Computed values

DFT-HSE06 run on lanthanum yttrium sulfide (LaYS3) (Pnma, #62) finished: calculated Eg (direct) = 1.62 eV, calculated Eg (with SOC) = 1.61 eV; vs measured: LaYS3 (P21/m): band gap = 2.0 eV (at an unstated temperature)
DFT-r2SCAN run on titanium palladium antimonide (Ti6PdSb2) (P-62m, #189) finished: real dielectric function ε1(633 nm) = -1.4, imaginary part of the relative permittivity at 633 nm = 21
DFT-r2SCAN run on ScNiZn4 intermetallic (P-6m2, #187) finished: ρab (phonon-limited, 300 K) = 45.48 uOhm cm, phonon-limited resistivity along the c axis at 300 K = 23.40 uOhm cm, electron-phonon mass enhancement parameter λ = 0.643, electron mean free path λ (300 K) = 4.921 nm
DFT-r2SCAN run on rubidium beryllium scandium oxide (RbBeScO3) (P21/m, #11) finished: hole effective mass along b = 1.6 m_0, hole effective mass mh* at 8° to the [101] axis = 2.4 m_0, hole effective mass mh* at 8° to the [10−1] axis = 8.9 m_0
DFT-r2SCAN run on MgNiRuAl intermetallic (F-43m, #216) finished: G-modulus = 94.7 GPa, Young's modulus E = 237 GPa, ν = 0.25, density = 6.65 g/cm³, bulk modulus = 158 GPa, AU = 0.13
r2SCAN+rVV10 run on hexagonal BN(0001)/hexagonal Ti(0001) interface (remark: this method missed its lab check) finished: out-of-plane static εr of the film = 3.26
DFT-HSE06 run on CsCNSe (Pnma, #62), (010) surface, 12.7 Å film finished: surface energy = 0.07 J/m^2
DFT-r2SCAN run on Ca2YAu3 intermetallic (Cmmm, #65) finished: calculated electronic band gap = 0.00 eV